Calculated properties

Sr₂AlRuO₆ (Fm3̄m)
functional: HSE06
calculated bandgap: 1.9 eV

PbS (Amm2), (001) biaxial strain, ε = +1.5%
functional: HSE06
calculated bandgap: 0.8 eV
experiment: unstrained PbS (Fm-3m): band gap 0.4 eV (bulk)

YRuRhGe₂ (I4̄m2)
functional: HSE06
calculated bandgap: 0.0 eV

β-WP₂, +3.6% [100]/[001] shear strain
functional: LAK
calculated bandgap: 0.0 eV
experiment: unstrained WP2 (Cmc21): band gap 0 eV (a metal, no gap)

TaMnNi₅Rh (Pmmm)
functional: vdW-DF-C09
calculated bandgap: 0.0 eV

SrCa₂O₃ (P3̄m1)
functional: HSE06
calculated bandgap: 5.0 eV

Ta₃NbRh₄In₂ (Amm2), (010) biaxial strain, ε = -0.8%
functional: OFR2
calculated bandgap: 0.0 eV

Bi₂IrSe₅ (P2₁/m)
functional: HSE06+D3
calculated bandgap: 1.1 eV